First-principles data

DFT (r2SCAN) predicts that HfMoSb4 (space group Cm, no. 8) has a theoretical density of 9.12 g/cm3, an energy relative to the most stable decomposition products of -5 meV/atom, a cohesive energy per atom of 3.93 eV atom⁻¹ and an electronic DOS g(EF) of 0.07 per eV per atom.
In experiments on HgTe (F-43m), the shear modulus is 14.6 GPa (290 K, Hill average from single-crystal stiffnesses), the Young's modulus is 39.4 GPa (290 K, Hill average from single-crystal stiffnesses), the C11 is 53.86 GPa (single crystal, 290 K, ultrasonic), the C12 is 36.76 GPa (single crystal, 290 K, ultrasonic) and the C44 is 20.4 GPa (single crystal, 290 K). PET-OMAD-S (machine-learned potential) predicts that coloradoite (HgTe) has a shear modulus (VRH average) of 8.73 GPa, a Young's modulus (Voigt–Reuss–Hill average) of 24.31 GPa, a C11 of 42.52 GPa, a C12 of 34.89 GPa, a C44 of 15.05 GPa and a highest Gamma-point phonon wavenumber of the calculated cell of 130.6 cm⁻¹.
In experiments on NaVO3 (C2/c), the band gap is 3.1 eV (powder, 295 K, diffuse reflectance). hybrid DFT (HSE06) predicts that NaVO3 (space group P4mm, no. 99) has a theoretical Eg^dir of 2.31 eV.
r2SCAN, from the optical spectrum gives Heusler Ni2ZnGe a plasma frequency of the Drude term of 6.96 eV.